DFT results

Q: What does HSE06 give for AlSbO4 (P21/c)?
A: The theoretical direct band gap is 3.81 eV.

Q: What does HSE06 give for NaZnCrF6 (P-31c)?
A: The theoretical direct band gap is 6.01 eV.

Task: estimate the r²SCAN+rVV10 result for Hg(PF$_{6}$)Br (#1).
Answer: theoretical direct band gap 2.57 eV and theoretical band gap with SOC 2.30 eV

Q: What does HSE06 give for BiRhO$_{3}$ (#62)?
A: The theoretical direct band gap is 1.98 eV, the theoretical band gap with SOC is 1.66 eV and the theoretical minimum direct band gap with spin-orbit coupling is 1.95 eV.
As measured, it has a band gap of 1.3 eV (powder, diffuse reflectance).

Q: What does HSE06 give for Rb3Nd2HoTe6 (C2/m) (remark: 4f levels left out)?
A: The theoretical direct band gap is 2.51 eV.

Task: estimate the HSE06 result for ZnBeS$_{2}$ (#8).
Answer: theoretical direct band gap 4.41 eV

Q: What does HSE06 give for KGa2UCl8 (P2/m, #10)?
A: The theoretical direct band gap is 1.58 eV.

Q: What does r²SCAN+rVV10 give for CsRb$_{2}$Hg$_{2}$Br$_{7}$ (#139)?
A: The theoretical direct band gap is 1.31 eV and the theoretical band gap with SOC is 0.26 eV.

Task: estimate the HSE06 with spin-orbit coupling result for ThOS (#129) (geometry optimized with r2SCAN).
Answer: theoretical direct band gap 1.91 eV
Experiment gives it a band gap of 2.22 eV (single crystal, single-crystal optical absorption).

Q: What does HSE06 give for Ag$_{4}$Co$_{2}$F$_{9}$ (#15)?
A: The theoretical direct band gap is 0.29 eV.

Q: What does HSE06 give for CaZrF6 (Cmme)?
A: The theoretical direct band gap is 8.64 eV and the theoretical band gap with SOC is 8.63 eV.

Task: estimate the r²SCAN+U result for CuNiMnO4 (P4122).
Answer: theoretical direct band gap 0.58 eV